phenakite (Be2SiO4) / AM05 / G_iso 94.9 GPa / polycrystalline Young's modulus E 242 GPa / Poisson's ratio of a randomly oriented polycrystal 0.274 / elastic stiffness constant C11 309 GPa / elastic stiffness constant C12 132 GPa / elastic stiffness constant C13 86.4 GPa; vs observed: shear modulus 98.9 GPa (phenacite, single crystal, 298 K, isotropic average), C11 341.9 GPa, C12 148 GPa (phenacite, single crystal, 298 K), C13 136 GPa (phenacite, single crystal, 298 K)
SrYS2 [P4/mmm] / r2SCAN / unscreened Drude plasma energy 4.68 eV / lowest bare plasma energy over all polarisations 4.47 eV / first (lowest) plasmon energy 2.16 eV / width of the transparency window above the plasmon 1.77 eV / −Re(ε)/Im(ε) at a wavelength of 633 nm 0.68 / opaque-surface solar absorptance α_sol 47 %
B8 BaO, -1.6% (11-20) biaxial strain / PBEsol / median of the energy distribution of optical transitions 7.383 eV / elastic strain energy 4.460 meV per atom / mean biaxial stress (tension positive) -2.103 GPa
CaMnP4O12 [C2/c], T = 300 K / r2SCAN+U / phonon thermal conductivity (κ_ph) 1.1 W/m·K / k_L (no isotope scattering) 1.1 W/m·K / lattice thermal conductivity κ_L for 100 nm grains 1.1 W/m·K / constant-volume heat capacity 1.98 MJ/(m³ K)
MnO(SO4) [P-1] / HSE06 / computed E_g 0.87 eV
Pd4Cu3Ga [I4/mmm] / r2SCAN / plasma frequency 5.23 eV / rms band velocity at the Fermi level 7.47 ×10⁵ m/s / ρ_0λ product 14.9 ×10⁻¹⁶ Ω m² / minimum unscreened plasma frequency 5.22 eV / maximum plasma frequency 5.24 eV / ρλ along the most favorable axis 14.3 ×10⁻¹⁶ Ω m²
β-Ga2O3 [C2/m], Cl interstitial (Cl_i), growth conditions most conducive to defect formation / r2SCAN with HSE06 band edges / defect formation enthalpy with the Fermi energy at midgap 5.20 eV
NbOF3 [P-1] / r2SCAN+rVV10 / energy above the convex hull 71 meV per atom / E_coh 5.67 eV atom⁻¹ / mass per unit volume 3.32 g cm⁻³
La3Zn2Si3 [Cmcm] / r2SCAN / electric field gradient (EFG) V_zz at zinc nuclei 1.67 ×10²¹ V/m² / EFG asymmetry (Zn) 0.45 / Zn NQCC (absolute value) 4.94 MHz / highest-frequency Zn NQR line 1.43 MHz
RaCeBr4 [C2/c] / r2SCAN+U / energy above the convex hull 0.0 meV per atom / mass per unit volume 5.29 g cm⁻³
Ag3VSe2S2 [Cmm2] / r2SCAN+rVV10 / upper limit of the phonon spectrum 412 cm-1 / frequency of the uppermost LO branch as q → 0 408 cm-1 / average phonon frequency 172 cm-1 / Θ_D from the first moment of the phonon DOS 331 K / maximum phonon gap 59 cm-1 / ZPE 32.1 meV per atom
ErNiB4 [Pbam] / r2SCAN / plasma frequency 3.26 eV / rms band velocity at the Fermi level 3.72 ×10⁵ m/s / ρ_0λ product 18.3 ×10⁻¹⁶ Ω m² / minimum unscreened plasma frequency 2.25 eV / maximum plasma frequency 4.20 eV / ρλ along the most favorable axis 11.4 ×10⁻¹⁶ Ω m²
Li2CdGeO4 [Pmn21], electrons / r2SCAN + SOC / Seebeck coefficient at 300 K and a carrier concentration of 1e+18 cm⁻³ -365 uV/K / Seebeck coefficient at 300 K and a carrier concentration of 1e+19 cm⁻³ -179 uV/K / Seebeck coefficient at 300 K and a carrier concentration of 1e+20 cm⁻³ -52 uV/K
In0.5Ga0.5Se [P-6m2], random alloy / HSE06 / computed E_g (with SOC) 1.42 eV / computed bandgap bowing coefficient b 0.21 eV
ZnIn2O4 [Pnma], T = 600 K / r2SCAN / 100 × F_cubic/F_harmonic at classical thermal displacements 25 / four-phonon scattering as a percentage of all scattering of heat-carrying phonons 12 / Wigner coherence term as a percentage of total κ_L 19
NaMgBN2 [I-4m2], uniaxial strain ∥ [001]: -2.25%, transverse dimensions constant / r2SCAN / lowest ω_opt(Γ) (< 0 if imaginary) 176.1 cm-1 / orientationally averaged electronic relative permittivity ε_r,∞ 2.918 / isotropically averaged refractive index n(λ → ∞) 1.708 / double refraction (n_e − n_o) 0.204
K3Sc3UTe8 [R-3m] / r2SCAN+rVV10 / electric field gradient (EFG) V_zz at potassium nuclei -1.07 ×10²¹ V/m² / EFG asymmetry (K) 0.49 / K NQCC (absolute value) 1.56 MHz / highest-frequency K NQR line 0.808 MHz / electric field gradient (EFG) V_zz at scandium nuclei -0.47 ×10²¹ V/m² / EFG asymmetry (Sc) 0.03
Ca5Zn4Ge [P4/mmm], (110) surface, 7.6 Å film / HSE06 / computed E_g 0.00 eV
BaSrIn2Sn2H2 [Pm], 1 + 1 superlattice / PBEsol / formation energy per atom -0.47 eV atom⁻¹
C40 CrSi2 [P6222] / PBEsol / mass per unit volume 5.17 g cm⁻³ / decomposition energy (negative if stable) 13 meV per atom; vs observed: density 5 g/cm³ (C40, pycnometry)
LiIrO2 [P-3m1] / r2SCAN+D3(BJ)-ATM / lowest ω_opt(Γ) (< 0 if imaginary) -171.8 cm-1 / orientationally averaged electronic relative permittivity ε_r,∞ 5.582 / isotropically averaged refractive index n(λ → ∞) 2.362 / double refraction (n_e − n_o) -0.582
BaCa2Mg [P4mm] / r2SCAN / single-crystal elastic constant C11 24.6 GPa / single-crystal elastic constant C12 11.7 GPa / single-crystal elastic constant C13 14.9 GPa / single-crystal elastic constant C33 16.7 GPa / single-crystal elastic constant C44 14.4 GPa / single-crystal elastic constant C66 17.9 GPa
AcCrAsO6 [C2] / r2SCAN+U / Cr spin moment magnitude (with SOC) 1.68 μ_B
AgRhF6 [P-1] / HSE06 / computed lowest direct bandgap 1.58 eV
SmRuGe [P4/nmm] / r2SCAN / color coordinate L* 73 / CIE 1976 a* coordinate -4 / CIELAB b* 0.00 / C* (CIELAB color) 4
La4Cu2O4(SO4)Se2 [Ccce] / HSEsol / computed lowest direct bandgap 2.97 eV / computed E_g (with SOC) 2.88 eV / mass per unit volume 6.30 g cm⁻³ / decomposition energy (negative if stable) 26 meV per atom
U2RuC2 [I4/mmm] / r2SCAN / interband contribution to ε_2 at 3 eV 18 / interband contribution to ε_2 at 5 eV 9.4
BaB5O4 [Pmn21] / r2SCAN / volume per atom 9.8 Å³/atom
MgCu2SiSeTe3 [Cm] / PBEsol / computed E_g 0.67 eV
SrPuCl6 [R-3] / r2SCAN+rVV10 / energy above the convex hull 42 meV per atom / E_coh 4.09 eV atom⁻¹ / mass per unit volume 3.79 g cm⁻³ / SOC-corrected formation energy -2.420 eV atom⁻¹
AuBi2Sb2 [C2/m] / r2SCAN+rVV10 / single-crystal elastic constant C11 108 GPa / single-crystal elastic constant C12 21.6 GPa / single-crystal elastic constant C13 27.7 GPa / single-crystal elastic constant C22 107 GPa / single-crystal elastic constant C23 65.7 GPa / single-crystal elastic constant C33 86.0 GPa
Pt3Sn(111) on a MgO(110) substrate / r2SCAN+rVV10 (remark: this method failed a lab check: a work of adhesion's change between two substrates) / interfacial cleavage energy 1.77 J m-2 / min(W_sep, 2γ_metal) 1.77 J m-2 / contact angle θ 87.8 degrees